{"compound": "skutterudite LaRu4As12", "method": "DFT (r2SCAN)", "average QTAIM charge of La [e]": 1.68, "average QTAIM charge of Ru [e]": -0.07, "average QTAIM charge of As [e]": -0.12}
{"compound": "CsGeF5", "space_group": "Imma", "method": "DFT (r2SCAN)", "ΔE_f [eV/atom]": -2.9}
{"compound": "Cs2PbF6", "space_group": "P-3m1", "method": "DFT (r2SCAN)", "main component V_zz of the EFG tensor at Cs [×10²¹ V/m²]": -1.08, "EFG asymmetry parameter η at the Cs site": 0.00, "size of the Cs NMR quadrupolar coupling C_Q [MHz]": 0.090, "max. NQR freq. (Cs) [MHz]": 0.019, "main component V_zz of the EFG tensor at Pb [×10²¹ V/m²]": 8.44, "EFG asymmetry parameter η at the Pb site": 0.00}
{"compound": "LaRuP", "space_group": "P213", "method": "DFT (r2SCAN)", "real permittivity ε′ at 633 nm": -2.3, "imaginary permittivity ε″ at 633 nm": 23}
{"compound": "In7GaP8", "space_group": "F-43m", "system": "Mg_In center, site 24g at 0.0 0.25 0.25, in the growth that favours it most", "method": "r²SCAN+rVV10 with HSE06 band edges", "formation energy at the VBM for charge state 0 [eV]": 1.18, "formation energy at the VBM for charge state -1 [eV]": 1.23}
{"compound": "YSeS", "space_group": "Immm", "system": "holes", "method": "HSE06 + spin-orbit coupling", "absolute Seebeck coefficient S(T = 900 K) at doping level N = 1e+18 cm⁻³ [μV/K]": 600, "absolute Seebeck coefficient S(T = 900 K) at doping level N = 1e+19 cm⁻³ [μV/K]": 521, "absolute Seebeck coefficient S(T = 900 K) at doping level N = 1e+20 cm⁻³ [μV/K]": 325, "absolute Seebeck coefficient S(T = 900 K) at doping level N = 1e+21 cm⁻³ [μV/K]": 136}
{"compound": "MnCd2Bi3S6", "space_group": "C2/m", "system": "on the lattice of MnCo2Bi3S6", "method": "DFT (r2SCAN)", "density of states within about 0.4 eV of the Fermi energy [states/eV per atom]": 0.281, "spin polarization P close to the Fermi level [%]": -0.06, "highest spin magnetic moment among all atomic sites [μ_B]": 2.811}
{"compound": "film of largely disordered Ba on ZrO2, with 4.5 interfacial O atoms per nm²", "method": "DFT (r2SCAN)", "remark": "a learned potential made the glass; this method failed its lab check", "effective work function of the metal on the dielectric [eV]": 3.529}
{"compound": "KCa2NpBr8", "space_group": "P2/m", "method": "hybrid DFT (HSE06)", "calculated E_g (direct) [eV]": 3.84}
{"compound": "Rb2KTeH", "space_group": "P4/mmm", "system": "+3% uniaxial strain along [100]", "method": "DD-PBE0", "calculated VBM–CBM gap [eV]": 4.1}
{"compound": "Ba2CuO2I", "space_group": "P21/m", "method": "r²SCAN+rVV10", "atomic volume [Å^3/atom]": 28, "measured": "volume 28.10 Å³/atom (diffraction)"}
{"compound": "HfCo12B6", "space_group": "R-3m", "method": "DFT (r2SCAN)", "main component V_zz of the EFG tensor at Hf [×10²¹ V/m²]": -16.6, "EFG asymmetry parameter η at the Hf site": 0.00, "size of the Hf NMR quadrupolar coupling C_Q [MHz]": 1355, "max. NQR freq. (Hf) [MHz]": 290, "main component V_zz of the EFG tensor at B [×10²¹ V/m²]": 0.84, "EFG asymmetry parameter η at the B site": 0.70}
{"compound": "cubic diamond (carbon)", "system": "Mg_C-V_C", "method": "hybrid DFT (HSE06)", "remark": "Mg_C–v_C(-4) may not be converged; shallow levels aren't counted", "lowest charge at which the defect is stable [e]": -4}
{"compound": "YIrAsO", "space_group": "P4/nmm", "method": "DFT (r2SCAN)", "reflectance at 450 nm [%]": 39, "reflectance at 550 nm [%]": 35, "reflectance at 633 nm [%]": 32, "reflectance at 650 nm [%]": 32}
{"compound": "CaPu2F7", "space_group": "R-3m", "method": "r²SCAN+U", "ΔE_f [eV/atom]": -4.0}
{"compound": "Ba7SrPt3", "space_group": "Cm", "method": "r²SCAN+rVV10", "first-neighbor distance r(Sr–Pt) [Å]": 3.04, "first-neighbor distance r(Ba–Pt) [Å]": 3.07}
{"compound": "K3LaEr2S6", "space_group": "C2/m", "method": "r²SCAN+rVV10", "remark": "4f levels left out", "E_hull [meV per atom]": 10, "density [g/cm3]": 4.15}
{"compound": "SrNi2Sn2", "space_group": "Fddd", "method": "DFT (r2SCAN)", "ε_2 at 0.5 eV excluding the intraband (Drude) term": 73, "ε_2 at 0.75 eV excluding the intraband (Drude) term": 38, "ε_2 at 1 eV excluding the intraband (Drude) term": 31, "ε_2 at 1.25 eV excluding the intraband (Drude) term": 23, "ε_2 at 1.5 eV excluding the intraband (Drude) term": 17, "ε_2 at 2 eV excluding the intraband (Drude) term": 9.4}
{"compound": "LaCu2Ag", "space_group": "R-3m", "method": "DFT (r2SCAN)", "La 5d PDOS at E_F (states/eV/La atom)": 1.52, "La 4f PDOS at E_F (states/eV/La atom)": 0.10, "Cu 3d PDOS at E_F (states/eV/Cu atom)": 0.10, "Ag 4d PDOS at E_F (states/eV/Ag atom)": 0.059}
{"compound": "Sr2IrSi", "space_group": "Amm2", "method": "r²SCAN+rVV10", "average energy of a set of vacancies [eV]": 1.48}
{"compound": "LaMg4Ag2", "space_group": "Cmmm", "method": "DFT (r2SCAN)", "ε_2 at 3 eV excluding the intraband (Drude) term": 9.1, "ε_2 at 5 eV excluding the intraband (Drude) term": 2.5}
{"compound": "LiCrV(P2O7)2", "space_group": "P1", "method": "r²SCAN+U", "average Bader volume of Li [Å3]": 3.5, "average Bader volume of Cr [Å3]": 7.7, "average Bader volume of V [Å3]": 6.8, "average Bader volume of P [Å3]": 2.8, "average Bader volume of O [Å3]": 15.5}
{"compound": "Cu2ZrSe3", "space_group": "C2/m", "system": "holes", "method": "r²SCAN + spin-orbit coupling", "remark": "The undoped crystal's own electrons and holes change the coefficient by 10 μV/K or more up to 10¹⁸ per cm³ at 600 K and up to 10¹⁹ at 900 K, and the second set's often at heavier doping and lower temperature too. Those values, of which some even have their sign reversed, hang on the gap, and on giving electrons and holes the same relaxation time. r2SCAN usually makes a gap too narrow", "absolute Seebeck coefficient S(T = 900 K) at doping level N = 1e+18 cm⁻³ [μV/K]": -79, "absolute Seebeck coefficient S(T = 900 K) at doping level N = 1e+19 cm⁻³ [μV/K]": 166, "absolute Seebeck coefficient S(T = 900 K) at doping level N = 1e+20 cm⁻³ [μV/K]": 317, "absolute Seebeck coefficient S(T = 900 K) at doping level N = 1e+21 cm⁻³ [μV/K]": 163}
{"compound": "Na2ZnSn2S6", "space_group": "Fdd2", "method": "DFT (PBEsol)", "calculated VBM–CBM gap [eV]": 1.7, "measured": "band gap 2.71 eV (orthorhombic)"}